KNa2TlBr2Cl2 (P2/m) by HSE06+BSE -> electron–hole binding energy of the lowest direct excitonic state 0.963 eV, first bright exciton energy EX 3.821 eV, n(589 nm) with excitonic effects 2.033
sulvanite-type Cu3NbS4 by G0W0+BSE -> electron–hole binding energy of the lowest direct excitonic state 0.454 eV, first bright exciton energy EX 2.979 eV, n(589 nm) with excitonic effects 2.846
anatase TiO2 (#141), ε_[110] = +1%, uniaxial by HSE06+BSE -> electron–hole binding energy of the lowest direct excitonic state 0.360 eV, first bright exciton energy EX 3.575 eV, n(589 nm) with excitonic effects 2.582 [measured: TiO2 (I41/amd): exciton binding = 0.18 eV (for the direct exciton, relative to the direct gap, at 20 K, by photoemission and ellipsometry, on an n-doped single crystal); unstrained TiO2 (anatase, I41/amd): refractive index = 2.56 (single crystal, at 589 nm, natural mineral)]
K2SiF2Br2Cl2 (#69) by HSE06+BSE -> electron–hole binding energy of the lowest direct excitonic state 1.484 eV, n(589 nm) with excitonic effects 1.771